DFT results

At the DFT-r2SCAN level, LaPd4Te2 [P42/mnm] shows a ħω_p (intraband, unscreened) of 2.51 eV, a minimum unscreened plasma energy over polarizations of 1.68 eV, a lowest plasmon frequency of 12.60 eV, a solar absorptance αs (opaque) of 50 %, a T_vis of a 10 nm film of 30 % and a hyperbolic bandwidth of 0.03 eV.
At the r2SCAN+U level, TiRuF6 [R-3] shows a me* (DOS) of 8.2 m0, a CB effective density of states at 300 K of 5.9e+20 per cm³, an energy difference between the first and second conduction bands of 0.00 eV, a hole effective mass of 6.6 m0, an effective hole mass for density of states calculations of 16 m0 and a VB effective density of states at 300 K of 1.6e+21 per cm³.
At the a hybrid's calculation of manganese's light (HSE06 ΔSCF on r2SCAN+U's structure, scaled to measurement) level, InZnLiF₆ [#150] shows an Eem(Mn²⁺) of 2.207 eV.
At the r2SCAN+rVV10 shifted to the HSE06 gap level, C₆H₅NO₂S₃ [#14] shows an energy at which direct absorption first reaches 1 per micrometre of 3.78 eV, a calculated absorption onset energy minus bandgap of 0.04 eV, an energy at which direct absorption first reaches 10 per micrometre of 3.99 eV, a direct-transition absorption coefficient α(589 nm) of 0.00 per μm and a limiting efficiency of a 0.5-micrometre-thick solar cell based on the direct absorption spectrum of 0.3 %.
At the DFT-r2SCAN level, Mg₂La₅ [#12] shows a shear elastic modulus of 17.8 GPa, a modulus of elasticity in tension of 44.0 GPa, a Poisson's ratio σ of 0.24, a D_calc of 5.08 g/cc, a bulk modulus of 27.8 GPa and a universal anisotropy of 1.3.
At the r2SCAN shifted to the HSE06 gap level, Np₂MgCa₃N₆ [#12] shows a calculated absorption onset energy minus bandgap of 0.04 eV, an energy at which direct absorption first reaches 10 per micrometre of 2.47 eV, a direct-transition absorption coefficient α(589 nm) of 6.9 per μm and a limiting efficiency of a 0.5-micrometre-thick solar cell based on the direct absorption spectrum of 27.8 %.
At the DFT-r2SCAN level, AlScZn₂O₅ [#194] shows a net magnetization of 0.00 μB per atom.
According to DFT-r2SCAN, GaCo₅Y₅ [#63] has a mean Bader atomic volume of yttrium of 17.3 Å^3, a mean Bader atomic volume of cobalt of 22.0 Å^3 and a mean Bader atomic volume of gallium of 21.3 Å^3.
According to DFT-r2SCAN, SnIn₂CaO₆ [#146] (T = 600 K) has an intragranular κ_lat along the a axis (grain size 100 nm) of 3.4 W m⁻¹ K⁻¹, a κL along b in a single 100 nm grain of 3.4 W m⁻¹ K⁻¹ and a c-axis κph within one 100 nm crystallite of 3.1 W m⁻¹ K⁻¹.
According to DFT-r2SCAN, Ca2NiPt3As4 [P-4m2] has a volume per atom of 18.6 A^3/atom.
At the DFT-r2SCAN level, InCoTi₂ [#123] shows a shortest Ti–Co bond length of 2.63 Å and a shortest Ti–In bond length of 2.93 Å.
According to DFT-HSE06, the Ni₆GeTe₂ (100) surface [#107] (film thickness 5.5 Å) has a calculated energy band gap of 0.00 eV.
At the r2SCAN+rVV10 level, the Ni(111)/ilmenite-type MgTiO₃(101̄4) interface (remark: this method failed a lab check: a work of adhesion's change between two substrates) shows a work of interfacial separation per unit area of 1.24 J m-2, a Wad (capped at 2γ_metal) of 1.24 J m-2 and a Young's contact angle of 120 °.
According to DFT-r2SCAN, Ti₂CTe [#160] has a shortest Ti–C bond length of 2.17 Å and a shortest Ti–Te bond length of 2.81 Å.
According to r2SCAN+rVV10 with HSE06 band edges, Br on S's site in MgPSeS2 [C2/m] has an E_ZPL (electron capture, initial charge +1) of 1.83 eV, a relaxation energy E_rel (electron capture, initial charge +1) of 1.07 eV, a ⟨ħω⟩ (e⁻ capture, initial q = +1) of 27 meV, a lower limit of the Huang-Rhys parameter for electron capture at q = +1 of 40.5, a classical nonradiative multiphonon (NMP) barrier for electron capture in charge state +1 of 0.13 eV and an Eem (radiative e⁻ capture, initial charge +1) of 0.75 eV.
At the r2SCAN+rVV10 level, Si₃BN₅ [#148] shows a calculated smallest valence-to-conduction band separation at the same k-point of 4.61 eV.
At the PBEsol+DMFT at 600 K with a fixed double counting level, GaFe₆Ti₅ [#65] (double counting: fixed, bands: pbesol, kelvin: 600) shows a magnetic-ion contribution to the states at the poorer edge of the DMFT gap (0 if there is no gap or a wide band sets it) of 0.00 % and an average long-lived magnetic moment of the Fe atoms from DMFT of 0.11 μB.
At the DFT-r2SCAN level, NiPdZnGa [F-43m] shows a Ni 3d contribution to N(EF) in states per eV per Ni atom of 0.68, a Pd 4d contribution to N(EF) in states per eV per Pd atom of 0.26, a Zn 3d contribution to N(EF) in states per eV per Zn atom of 0.011, a Ga 4s contribution to N(EF) in states per eV per Ga atom of 0.065 and a Ga 4p contribution to N(EF) in states per eV per Ga atom of 0.44.
According to DFT-r2SCAN, GaZn₄La₅ [#123] has a mean-field estimate of the ordering temperature of 30 K and a bandwidth of spin-wave excitations of 138 meV.
According to r2SCAN+rVV10 with HSE06 band edges, a substitutional Ni impurity at the Mg site in Be₂MgTe₃ [#9] has a (0/-1) charge transition level above the VBM of 1.47 eV and a (0/-1) charge transition level below the CBM of 1.29 eV.
At the optB88-vdW level, TiMoSiGe₃ [#5] shows a density of states within about 0.2 eV of the Fermi energy of 0.469 states/eV per atom.
According to DFT-PBEsol, Ca2Co2AgAuGe4 [C222] (remark: not the ground state) has a density of states within about 0.4 eV of the Fermi energy of 0.630 states/eV per atom, a spin polarization P close to the Fermi level of -22.05 %, a polycrystalline shear modulus in the Voigt-Reuss-Hill approximation of 39.64 GPa, a Hill-averaged Young's modulus of 104.0 GPa, a highest Γ-point phonon frequency of the simulation cell of 245.2 cm⁻¹ and a maximum atom-resolved spin moment of 1.084 μB.
At the DFT-r2SCAN level, AuCuLa₂ [#38] shows a shortest Cu–Au bond length of 2.93 Å, a shortest La–Au bond length of 3.13 Å and a shortest La–Cu bond length of 3.13 Å.
According to revTPSS, ReSi [P213] has a ΔEf of -0.39 eV atom⁻¹. When it is measured, the formation enthalpy is -52.7 kJ/mol (cubic, 298 K, uncertainty 20.9 kJ/mol).
At the DFT-r2SCAN level, ordered Mg₀.₇₅Zn₀.₂₅O [#8] (remark: signs depend on the cell's orientation) shows an e11 of -0.83 C/m², an e12 of 0.58 C/m², an e13 of -0.07 C/m², an e15 of -0.98 C/m², an e24 of 0.21 C/m² and an e26 of 0.36 C/m².
According to DFT-r2SCAN, ordered Hf₀.₅Ti₀.₅CuGe₂ [#99] has a plasma frequency of 4.29 eV, an rms electron group velocity at EF of 4.97 ×10⁵ m/s, a ρ0 × λ of 14.3 ×10⁻¹⁶ Ω m², a minimum plasma frequency of 3.53 eV, an ωp,max of 4.63 eV and a product of bulk resistivity and mean free path (ρ0λ) along the optimal axis of 12.6 ×10⁻¹⁶ Ω m².
According to DFT-r2SCAN, Sn₃Y₁₀As₃ [#189] has a shear elastic modulus of 46.3 GPa, a modulus of elasticity in tension of 114 GPa, a Poisson's ratio σ of 0.23, a D_calc of 5.79 g/cc, a bulk modulus of 70.0 GPa and a universal anisotropy of 0.05.
At the DFT-r2SCAN level, GaPt₅Ti₆ [#12] shows a volume per atom of 15.4 A^3/atom.
At the r2SCAN with HSE06 band edges level, an O self-interstitial in tetragonal strontium titanate [#140] (remark: further charges may be stable; By its imaginary polar vibration the perfect crystal would distort at 0 K, and these numbers are for the undistorted form) shows a no-phonon line energy for hole trapping by the defect in charge state -2 of 1.77 eV, an avg. phonon energy (h⁺ capture at q = -2) of 43 meV, a lower bound to the Huang-Rhys S factor for hole capture at a centre in charge state -2 of 26.6, a crossing-point barrier for nonradiative multiphonon hole capture by the center in charge state -2 of 0.09 eV and a vertical emission energy for radiative hole capture by the -2 state of 0.63 eV.
According to r2SCAN+rVV10, the Ag₂KSbS₄ (001) surface [#121] has a surface ionization potential (IP) of 5.39 eV.
At the r2SCAN+rVV10 and HSE06 level, Al₄MnZnSe₈ [#81] (remark: signs depend on the cell's orientation) shows an e14 of 0.11 C/m², an e15 of 0.00 C/m², an e31 of -0.01 C/m² and an e36 of 0.14 C/m².
At the DFT-r2SCAN level, GaZn₂PN₄ [#82] (T = 300 K) shows a third-order anharmonic force in classically sampled thermal configurations as a percent of the harmonic force of 13, a percent of heat-carrying phonon scattering due to four-phonon processes of 4 and a percent of lattice heat conduction due to interband phonon tunneling of 0.00.